Computed values

Be2Sr3O5 [P21/c, monoclinic], n-type conduction by r²SCAN with spin–orbit coupling → thermoelectric power at 600 K and a carrier density of 1e+18 cm⁻³ -483 μV/K, thermoelectric power at 600 K and a carrier density of 1e+19 cm⁻³ -288 μV/K, thermoelectric power at 600 K and a carrier density of 1e+20 cm⁻³ -117 μV/K
IrLiS2 [P-3m1, trigonal] by DFT (PBEsol) → εs 16
Sr6PN2 [R-3, rhombohedral] by r²SCAN+rVV10 → mean Bader charge on strontium atoms 1.22 e, mean Bader charge on phosphorus atoms -2.29 e, mean Bader charge on nitrogen atoms -2.05 e
Zn6Cu3Pt2 [P1, triclinic] by r2SCAN meta-GGA → lightness in the CIE L*a*b* color space 84, CIELAB a* 4, b* 10, chroma C* 11
Ca4DyO10B3 [Cm, monoclinic] by r2SCAN meta-GGA → Kurtz–Perry effective second-harmonic generation coefficient dKP 1.46 pm/V, largest second-harmonic generation d coefficient for all-parallel polarisations 2.18 pm/V, Miller's delta 0.175 pm/V
InSnCl3 [R-3] by r²SCAN+rVV10 → EFG Vzz (In) -4.07 ×10²¹ V/m², electric field gradient asymmetry η at the indium nucleus 0.00, unsigned quadrupole coupling constant (QCC) of In 75.9 MHz, highest-frequency In NQR line 12.7 MHz, EFG Vzz (Sn) -14.6 ×10²¹ V/m², electric field gradient asymmetry η at the tin nucleus 0.00
AuYLa2 [Imm2, orthorhombic] by r2SCAN meta-GGA → imaginary dielectric function ε2 (interband only) at 3 eV 8.1, imaginary dielectric function ε2 (interband only) at 5 eV 5.2
Zn5Pt6Zr [Cmmm, orthorhombic] by r2SCAN meta-GGA → calculated electronic band gap 0.0 eV
MnBiAgTeO6 (110) surface [P21, monoclinic] by r2SCAN meta-GGA (remark: may be polar) → surface energy per unit area 0.6 J/m2
AlInAg14 [Amm2, orthorhombic] by r2SCAN meta-GGA → occupation n_4d per Ag atom 9.9, EF-referenced center of mass of the occupied Ag 4d partial DOS -4.88 eV, occupation n_5s per In atom 1.3, EF-referenced center of mass of the occupied In 5s partial DOS -6.23 eV, occupation n_5p per In atom 2.6, EF-referenced center of mass of the occupied In 5p partial DOS -3.62 eV
YScMgZn [P4mm] by r2SCAN meta-GGA → shortest Sc–Zn bond length 2.87 Å, shortest Y–Zn bond length 3.11 Å, shortest Sc–Mg bond length 3.14 Å
GaAl7O12 [R-3], Ga vacancy, in the growth that favours it most by r²SCAN with HSE06 band edges → formation energy ΔEf with the Fermi level at the center of the bandgap 1.59 eV
Ag10LaSr [Pmmm, orthorhombic] by r2SCAN meta-GGA → density of states at the Fermi level 0.49 per eV per atom
ZrMg6O8 [Fm-3m, cubic], Dy_Zr center, at the defect's most favorable μ limit by r²SCAN with HSE06 band edges (remark: further charges may be stable; The perfect crystal gains by a distortion that a defect or a carrier set off in another calculation, so it is probably unstable at 0 K, and these numbers are for the undistorted form) → formation energy at the VBM for charge state 0 2.94 eV, formation energy at the VBM for charge state -1 4.72 eV
NiSe2 [P-3m1, trigonal] by HSE06 hybrid DFT → calculated monolayer bandgap Eg 0.48 eV
Zn4(C2O4)(PO4)2·2H2O [P21/c, monoclinic] by r²SCAN+rVV10 → elastic stiffness constant C46 10.6 GPa
GdFeO3 [Pnma] by r2SCAN meta-GGA → formation energy from the elements -2.8 eV atom⁻¹; vs experiment: formation enthalpy = -1360 kJ/mol (298.15 K, solid-state electrochemical cells and DSC)
ZnAgRhY [F-43m, cubic] by DFT (PBEsol) → formation energy from the elements -0.4 eV atom⁻¹
MgZr3N [Pm-3m], (110) surface, ending in half a plane of Zr over MgZrN by r2SCAN meta-GGA → mean of the two principal surface stresses (tension positive) 1.0 N/m
PtHfCa [P4/nmm, tetragonal] by r2SCAN meta-GGA → density of states at the Fermi level 0.77 per eV per atom
Mn2O4B [P21/c, monoclinic] by r²SCAN+U → lowest zone-centre optical mode frequency 84 cm-1
Pb3BeS4 [P-43m, cubic] by DFT (PBEsol) → formation energy from the elements -0.4 eV atom⁻¹
ScPt2Ga [I4/mmm] by r2SCAN meta-GGA → imaginary dielectric function ε2 (interband only) at 0.5 eV 46, imaginary dielectric function ε2 (interband only) at 0.75 eV 46, imaginary dielectric function ε2 (interband only) at 1 eV 61, imaginary dielectric function ε2 (interband only) at 1.25 eV 52, imaginary dielectric function ε2 (interband only) at 1.5 eV 37, imaginary dielectric function ε2 (interband only) at 2 eV 20
cubic perovskite TiCaO3, n-type conduction by r²SCAN with spin–orbit coupling → thermoelectric power at 900 K and a carrier density of 1e+18 cm⁻³ -750 μV/K, thermoelectric power at 900 K and a carrier density of 1e+19 cm⁻³ -552 μV/K, thermoelectric power at 900 K and a carrier density of 1e+20 cm⁻³ -355 μV/K, thermoelectric power at 900 K and a carrier density of 1e+21 cm⁻³ -169 μV/K